DFT results

C3H6AgClN4 (space group Pnma)
functional: r²SCAN+rVV10
volume: 10.7 Å³ per atom
experiment: volume = 11.16 Å³/atom (100 K, diffraction)

Cu3ScO3 (space group Pccm)
functional: DFT-r2SCAN
volume: 13.6 Å³ per atom

InCu4Mg (space group F-43m)
functional: DFT-r2SCAN
volume: 14.2 Å³ per atom

BiSb7Te12 (space group C2/m)
functional: HSE06+D3
volume: 30.6 Å³ per atom

La2AuSi3 (space group P-6m2)
functional: optB88-vdW
volume: 23.1 Å³ per atom

TiMn3Na4Se8 (space group R-3m)
functional: DFT-r2SCAN
volume: 21.6 Å³ per atom

ReTaO6 (space group P21)
functional: DFT-r2SCAN
volume: 13.5 Å³ per atom

W3Ta2Nb (space group P-3m1)
functional: r²SCAN+SOC
volume: 16.8 Å³ per atom

Pb2MnAlS5 (space group Cmc21)
functional: DFT-r2SCAN
volume: 22.6 Å³ per atom

SrBaTe2 (space group R-3m)
functional: DFT-PBEsol
volume: 38.9 Å³ per atom

C14H9Cl2N (space group P-1)
functional: r²SCAN+rVV10
volume: 10.6 Å³ per atom

CuBa2S3 (space group Immm)
functional: r²SCAN+rVV10
volume: 26.5 Å³ per atom

Ga2CuSc (space group Pnma)
functional: DFT-r2SCAN
volume: 15.9 Å³ per atom

RhAlF6 (space group R-3)
functional: vdW-DF-C09
volume: 10.7 Å³ per atom

Fe4Hf3Ge4 (space group Immm)
functional: DFT-r2SCAN
volume: 15.4 Å³ per atom

SnAuCo (space group I4/mmm), pressure: 12 GPa
functional: DFT-PBEsol
volume: 15.6 Å³ per atom